Simulation summary

Task: estimate the r2SCAN+rVV10 result for triclinic C$_{12}$H$_{12}$Br$_2$CuN$_2$O$_3$ (space group P$\bar{1}$, #2).
Answer: distance between the nearest hydrogen and oxygen atoms 0.98 angstrom, distance between the nearest hydrogen and carbon atoms 1.08 angstrom, distance between the nearest nitrogen and carbon atoms 1.34 angstrom, distance between nearest carbon atoms 1.38 angstrom, distance between the nearest carbon and oxygen atoms 1.39 angstrom and distance between the nearest carbon and bromine atoms 1.89 angstrom

Experimentally, FeCr2S4 (Fd-3m) has an ordered moment of 4.2 μB (for Fe, at 4.2 K, by neutron diffraction, on a powder) and an ordered moment of 2.64 μB (for Cr, at 4 K, by neutron diffraction, on a powder).
Task: estimate the B3LYP result for thiospinel iron chromium sulfide.
Answer: local spin moment on Fe 3.42 μ_B and local spin moment on Cr 2.80 μ_B